{"compound": "Sr2CoO3Cl", "space_group": "P21/m, monoclinic", "method": "r2SCAN+U and HSE06", "electronic permittivity": 4.24, "ionic permittivity": 10.7, "refractive index": 2.06, "birefringence": 0.168, "reflectance below the gap": 0.120, "electronic polarisability [Å³ per formula unit]": 13.6}
{"compound": "CH5ClNO3PZn", "space_group": "P21/c, monoclinic", "method": "HSE06 hybrid DFT", "electronic permittivity": 2.60, "refractive index": 1.61, "birefringence": 0.016, "reflectance below the gap": 0.055, "electronic polarisability [Å³ per formula unit]": 11.6}
{"compound": "NaCoPO4", "space_group": "P21/c", "method": "HSE06 hybrid DFT", "electronic permittivity": 2.43, "refractive index": 1.56, "birefringence": 0.015, "reflectance below the gap": 0.048, "electronic polarisability [Å³ per formula unit]": 7.46}
{"compound": "copper(II) molybdate", "space_group": "Cmcm, orthorhombic", "method": "HSE06 hybrid DFT", "electronic permittivity": 3.92, "refractive index": 1.98, "birefringence": 0.145, "reflectance below the gap": 0.108, "electronic polarisability [Å³ per formula unit]": 9.01}
{"compound": "BaGeTe2", "space_group": "C2/c, monoclinic", "method": "HSE06 hybrid DFT", "electronic permittivity": 7.77, "refractive index": 2.79, "birefringence": 0.631, "reflectance below the gap": 0.223, "electronic polarisability [Å³ per formula unit]": 25.2}
{"compound": "Cs2MnBr4", "space_group": "Pnma", "method": "r2SCAN+U+rVV10 and HSE06", "electronic permittivity": 2.82, "ionic permittivity": 4.60, "refractive index": 1.68, "birefringence": 0.023, "reflectance below the gap": 0.064, "electronic polarisability [Å³ per formula unit]": 24.0}
{"compound": "C2H6MnO6P2", "space_group": "P-1, triclinic", "method": "r2SCAN+rVV10 and HSE06", "electronic permittivity": 2.67, "ionic permittivity": 2.75, "refractive index": 1.63, "birefringence": 0.059, "reflectance below the gap": 0.058, "electronic polarisability [Å³ per formula unit]": 13.7}
{"compound": "baddeleyite-type tantalum oxynitride", "method": "r2SCAN meta-GGA", "electronic permittivity": 7.90, "ionic permittivity": 17.3, "refractive index": 2.81, "birefringence": 0.281, "reflectance below the gap": 0.226, "electronic polarisability [Å³ per formula unit]": 5.32}
{"compound": "Sr2Zn(BO3)2", "space_group": "C2/m", "method": "HSE06 hybrid DFT", "electronic permittivity": 3.10, "refractive index": 1.76, "birefringence": 0.078, "reflectance below the gap": 0.076, "electronic polarisability [Å³ per formula unit]": 12.4}
{"compound": "half-Heusler TmNiBi", "method": "r2SCAN meta-GGA", "electronic permittivity": 20.1, "ionic permittivity": 2.90, "refractive index": 4.49, "birefringence": 0.000, "reflectance below the gap": 0.404, "electronic polarisability [Å³ per formula unit]": 13.3}
{"compound": "bismuthinite (bismuth trisulfide)", "measured": "electronic permittivity = 10.9 (orthorhombic)", "method": "r2SCAN+rVV10", "electronic permittivity": 11.9}
{"compound": "Mg2InIrO6", "space_group": "R3, rhombohedral", "method": "r2SCAN and HSE06", "electronic permittivity": 5.23, "ionic permittivity": 8.72, "refractive index": 2.29, "birefringence": 0.021, "reflectance below the gap": 0.153, "electronic polarisability [Å³ per formula unit]": 15.4}
{"compound": "SrTiGeO5", "space_group": "C2/c, monoclinic", "method": "r2SCAN meta-GGA", "remark": "has imaginary modes", "electronic permittivity": 4.32, "refractive index": 2.08, "birefringence": 0.218, "reflectance below the gap": 0.123, "electronic polarisability [Å³ per formula unit]": 12.8, "highest polar longitudinal frequency [cm-1]": 838}
{"compound": "LaTiTaO6", "space_group": "C2, monoclinic", "method": "HSE06 hybrid DFT", "electronic permittivity": 4.26, "refractive index": 2.06, "birefringence": 0.209, "reflectance below the gap": 0.121, "electronic polarisability [Å³ per formula unit]": 14.8}
{"compound": "strontium titanium oxide", "space_group": "Imma, orthorhombic", "measured": "SrTiO3 (cubic perovskite, Pm-3m): electronic permittivity = 5.1 (single crystal, ellipsometry); SrTiO3 (phase not stated): refractive index = 2.38 (4.2 to 300 K), size of the birefringence = 0.001 (single crystal, 99% 18O-substituted, ferroelectric, approximate low-temperature maximum, zero field, rotating analyzer)", "method": "HSE06 hybrid DFT", "electronic permittivity": 5.08, "refractive index": 2.25, "birefringence": 0.003, "reflectance below the gap": 0.149, "electronic polarisability [Å³ per formula unit]": 8.20}
{"compound": "K2Co(SeO4)2·2H2O", "space_group": "P-1", "method": "HSE06 hybrid DFT", "electronic permittivity": 2.52, "refractive index": 1.59, "birefringence": 0.095, "reflectance below the gap": 0.051, "electronic polarisability [Å³ per formula unit]": 19.1}
{"compound": "TaSbO4", "space_group": "Pnna, orthorhombic", "measured": "TaSbO4 (stibiotantalite, Pna21): refractive index = 2.39 (single crystal, at 589 nm, least principal value), size of the birefringence = 0.08 (single crystal, at 589 nm)", "method": "r2SCAN meta-GGA", "remark": "has imaginary modes", "electronic permittivity": 5.28, "refractive index": 2.30, "birefringence": 0.109, "reflectance below the gap": 0.155, "electronic polarisability [Å³ per formula unit]": 11.5, "highest polar longitudinal frequency [cm-1]": 799}
{"compound": "Ta2W2O11", "space_group": "C2, monoclinic", "method": "HSE06 hybrid DFT", "electronic permittivity": 3.47, "refractive index": 1.86, "birefringence": 0.077, "reflectance below the gap": 0.091, "electronic polarisability [Å³ per formula unit]": 30.8}
{"compound": "RbZn4P3", "space_group": "P4/mmm, tetragonal", "method": "HSE06 hybrid DFT", "electronic permittivity": 7.96, "refractive index": 2.82, "birefringence": 0.520, "reflectance below the gap": 0.227, "electronic polarisability [Å³ per formula unit]": 27.5}
{"compound": "TeSO4", "space_group": "Ima2", "method": "r2SCAN meta-GGA", "remark": "has imaginary modes", "electronic permittivity": 4.07, "refractive index": 2.02, "birefringence": 0.364, "reflectance below the gap": 0.114, "electronic polarisability [Å³ per formula unit]": 10.9, "highest polar longitudinal frequency [cm-1]": 1009}
{"compound": "BaLaAlO4", "space_group": "P212121, orthorhombic", "method": "r2SCAN meta-GGA", "electronic permittivity": 3.84, "ionic permittivity": 15.7, "refractive index": 1.96, "birefringence": 0.047, "reflectance below the gap": 0.105, "electronic polarisability [Å³ per formula unit]": 12.1}
{"compound": "scheelite-type strontium molybdate", "method": "r2SCANh", "electronic permittivity": 3.36, "lowest optical vibration at Γ [cm⁻¹]": 98, "highest vibration at Γ, with the longitudinal shift [cm⁻¹]": 935}
{"compound": "Ba4Mn3O7(BO3)", "space_group": "Amm2, orthorhombic", "method": "r2SCAN+U and HSE06", "electronic permittivity": 4.40, "ionic permittivity": 13.2, "refractive index": 2.10, "birefringence": 0.068, "reflectance below the gap": 0.125, "electronic polarisability [Å³ per formula unit]": 32.0}
{"compound": "NaMnSi2O6", "space_group": "C2/c, monoclinic", "measured": "refractive index = 1.795 (namansilite (pyroxene), at 589 nm, middle principal value, natural mineral)", "method": "r2SCAN+U and HSE06", "electronic permittivity": 3.19, "ionic permittivity": 4.55, "refractive index": 1.78, "birefringence": 0.118, "reflectance below the gap": 0.079, "electronic polarisability [Å³ per formula unit]": 10.7}
{"compound": "double perovskite LiSr2ReO6", "space_group": "I4/m, tetragonal", "method": "HSE06 hybrid DFT", "electronic permittivity": 4.08, "refractive index": 2.02, "birefringence": 0.005, "reflectance below the gap": 0.114, "electronic polarisability [Å³ per formula unit]": 14.7}
{"compound": "MgMn5Se6", "space_group": "C2/m", "method": "r2SCAN and PBEsol+U", "electronic permittivity": 8.76, "ionic permittivity": 15.8, "refractive index": 2.96, "birefringence": 0.015, "reflectance below the gap": 0.245, "electronic polarisability [Å³ per formula unit]": 41.5}
{"compound": "AgCuF3", "space_group": "C2/c, monoclinic", "method": "r2SCAN and HSE06", "electronic permittivity": 2.79, "ionic permittivity": 4.98, "refractive index": 1.67, "birefringence": 0.058, "reflectance below the gap": 0.063, "electronic polarisability [Å³ per formula unit]": 5.56}
{"compound": "MgSeO4", "space_group": "Cmcm", "method": "HSE06 hybrid DFT", "electronic permittivity": 2.74, "refractive index": 1.65, "birefringence": 0.027, "reflectance below the gap": 0.061, "electronic polarisability [Å³ per formula unit]": 6.35}
{"compound": "NiCO4", "space_group": "P21, monoclinic", "method": "r2SCAN+U and HSE06", "electronic permittivity": 2.99, "ionic permittivity": 3.30, "refractive index": 1.73, "birefringence": 0.145, "reflectance below the gap": 0.071, "electronic polarisability [Å³ per formula unit]": 5.98}
{"compound": "W3Se2S4", "space_group": "P-6m2", "method": "HSE06 hybrid DFT", "electronic permittivity": 10.2, "refractive index": 3.19, "birefringence": 1.385, "reflectance below the gap": 0.274, "electronic polarisability [Å³ per formula unit]": 31.6}
{"compound": "Ca2Ru3O8", "space_group": "C2/m, monoclinic", "method": "r2SCAN and HSE06", "electronic permittivity": 5.39, "ionic permittivity": 9.06, "refractive index": 2.32, "birefringence": 0.681, "reflectance below the gap": 0.158, "electronic polarisability [Å³ per formula unit]": 23.6}
{"compound": "olivine-type sodium lutetium germanate", "method": "r2SCAN meta-GGA", "electronic permittivity": 3.12, "ionic permittivity": 5.20, "refractive index": 1.77, "birefringence": 0.042, "reflectance below the gap": 0.077, "electronic polarisability [Å³ per formula unit]": 9.23}